Within PBEsol+DMFT, ZrV2Ga4 (I4/mmm) is found to have a linear specific heat coefficient γ of 5.460 mJ/(mol K²).
NaC4 (Immm) was studied in r²SCAN+rVV10, quasi-harmonic to first order, at constant pressure, with the electrons' part, if any, where its r2SCAN-calculated heat capacity Cp at 300 K equals 63.0 J/(mol K).
Within PBEsol+DMFT, NbSi (Pnma) is found to have a linear specific heat coefficient γ of 2.988 mJ/(mol K²).
Sc3CoAl3Ge2 (P-62m) (under biaxial strain of +1% in the (10-10) plane) was studied in PBEsol+DMFT, where its linear specific heat coefficient γ equals 7.704 mJ/(mol K²).
Ni5Cu7 (C2/m) was studied in r2SCAN meta-GGA, where its E_hull equals 48 meV per atom, its cohesive energy per atom equals 4.16 eV atom⁻¹, its DOS(EF) equals 0.70 per eV per atom, its bare electronic specific heat coefficient γ equals 19.7 mJ/(mol K²) and its D_calc equals 9.31 g/cc.
Within r²SCAN+U, Ag2CuBrCl3 (R-3m) is found to have an E_hull of 50 meV per atom, a DOS(EF) of 0.67 per eV per atom, a bare electronic specific heat coefficient γ of 11.13 mJ/(mol K²) and a D_calc of 4.84 g/cc.
Within r2SCAN meta-GGA, Mn2Au6Zn (P42/mnm) is found to have an E_hull of 8 meV per atom, a cohesive energy per atom of 3.41 eV atom⁻¹, a DOS(EF) of 0.27 per eV per atom, a bare electronic specific heat coefficient γ of 5.67 mJ/(mol K²), a D_calc of 15.1 g/cc and a formation energy E_f calculated with spin–orbit coupling (SOC) of -0.261 eV atom⁻¹.
Within PBEsol+DMFT, TiPd2Cd (P4/mmm) is found to have a linear specific heat coefficient γ of 12.040 mJ/(mol K²).
Within r2SCAN meta-GGA, MgPtZn2 (Fm-3m) is found to have an E_hull of 57 meV per atom, a cohesive energy per atom of 3.07 eV atom⁻¹, a DOS(EF) of 0.27 per eV per atom, a bare electronic specific heat coefficient γ of 2.52 mJ/(mol K²), a D_calc of 9.83 g/cc and a formation energy E_f calculated with spin–orbit coupling (SOC) of -0.478 eV atom⁻¹.
Within r²SCAN+rVV10, C7H6N2S (P21/m) is found to have a CV,m at 50 K of 34 J/(mol K), a CV,m at 100 K of 59 J/(mol K), a CV,m at 200 K of 101 J/(mol K), a CV,m at 298 K of 146 J/(mol K), a CV,m at 600 K of 248 J/(mol K) and a CV,m at 1000 K of 314 J/(mol K).
As measured, unstrained NbCo2 (MgCu2 type, Fd-3m) has a Sommerfeld coefficient of 18.9 mJ/(mol K²). NbCo2 (P63/mmc) (-1.6% biaxial strain in the (0001) plane) was studied in PBEsol+DMFT, where its linear specific heat coefficient γ equals 14.220 mJ/(mol K²).
Experimentally, MnGe (P213) has a Sommerfeld coefficient of 16 mJ/(mol K²). B20 manganese monogermanide (MnGe) was studied in PBEsol+DMFT, where its linear specific heat coefficient γ equals 32.72 mJ/(mol K²).
Li5RuO6 (C2/m) was studied in r2SCAN meta-GGA, where its E_hull equals 11 meV per atom, its cohesive energy per atom equals 4.32 eV atom⁻¹, its DOS(EF) equals 0.31 per eV per atom, its bare electronic specific heat coefficient γ equals 8.8 mJ/(mol K²) and its D_calc equals 3.83 g/cc.
Within r2SCAN meta-GGA, RuPt2 (P-3m1) is found to have an entropy at 298.15 K of 113.31 J/(mol K).
Within r2SCAN meta-GGA, ScAuP2 (P4/nmm) is found to have an E_hull of 311 meV per atom, a cohesive energy per atom of 4.17 eV atom⁻¹, a DOS(EF) of 0.31 per eV per atom, a bare electronic specific heat coefficient γ of 2.92 mJ/(mol K²), a D_calc of 7.37 g/cc and a formation energy E_f calculated with spin–orbit coupling (SOC) of -0.621 eV atom⁻¹.
Within PBEsol+DMFT, La2Ni3Si2 (C2/m) is found to have a linear specific heat coefficient γ of 13.328 mJ/(mol K²).
amorphous Ta56Pb29Ti8Ge7 oxide was studied in r²SCAN+rVV10 (remark: a learned potential made the glass), where its vibrational entropy at 300 K equals 2.81 k_B per atom and its ZPVE equals 65.7 meV per atom.
LaRhSi (P21/c) was studied in r2SCAN meta-GGA, where its E_hull equals 22 meV per atom, its cohesive energy per atom equals 5.71 eV atom⁻¹, its DOS(EF) equals 0.30 per eV per atom, its bare electronic specific heat coefficient γ equals 2.10 mJ/(mol K²) and its D_calc equals 7.00 g/cc.
AgZn2InTe4 (I-42m) was studied in a learned potential, harmonic, on a structure that the potential relaxed and DFT didn't, where its edge ratio ν_high/ν_low of the lowest-lying vibrational band gap predicted by an ML potential (1 for a gapless spectrum) equals 1.08, its zero-point vibrational energy (ZPVE) from a machine-learning interatomic potential equals 21.9 meV per atom and its vibrational contribution to the entropy at T = 298 K (ML potential) equals 348.8 J/(mol K).
Ca2EuP2 (P-3m1) was studied in r²SCAN+rVV10, where its E_hull equals 25 meV per atom, its cohesive energy per atom equals 4.12 eV atom⁻¹, its DOS(EF) equals 0.11 per eV per atom, its bare electronic specific heat coefficient γ equals 1.30 mJ/(mol K²) and its D_calc equals 3.59 g/cc.
VCr2AlB4 (Pmmm) was studied in r2SCAN meta-GGA, where its E_hull equals 0.0 meV per atom, its cohesive energy per atom equals 5.56 eV atom⁻¹, its DOS(EF) equals 0.42 per eV per atom, its bare electronic specific heat coefficient γ equals 7.92 mJ/(mol K²) and its D_calc equals 5.29 g/cc.
Within r2SCAN meta-GGA, LaZrSbO6 (P312) is found to have a 50 K vibrational entropy of 15.3 J/(mol K), a 100 K vibrational entropy of 50.4 J/(mol K), a 200 K vibrational entropy of 122.4 J/(mol K), a 298 K vibrational entropy of 184.5 J/(mol K), a 600 K vibrational entropy of 320.4 J/(mol K) and a 1000 K vibrational entropy of 430.2 J/(mol K).
Within PET-OMAD-S (machine-learned potential), Al3As2Sb (P3m1) is found to have a frequency of the lowest Γ-point optical mode (negative values denote imaginary frequencies) of 53.18 cm⁻¹, a coefficient of linear expansion at 300 K averaged over the three principal axes of 2.996 10⁻⁶/K, a linear thermal expansion coefficient perpendicular to the c axis at 300 K of 4.889 10⁻⁶/K, a linear expansion coefficient α∥c at 300 K of -0.789 10⁻⁶/K, a Grüneisen parameter at 300 K of 0.362 and an isobaric heat capacity at 300 K of 134.64 J/(mol K).
HfNb2O7 (C2/c) was studied in PET-MAD, harmonic, at constant volume, on a structure that the potential relaxed and DFT didn't, where its harmonic phonon heat capacity at 298 K calculated with a machine-learned potential equals 191 J/(mol K).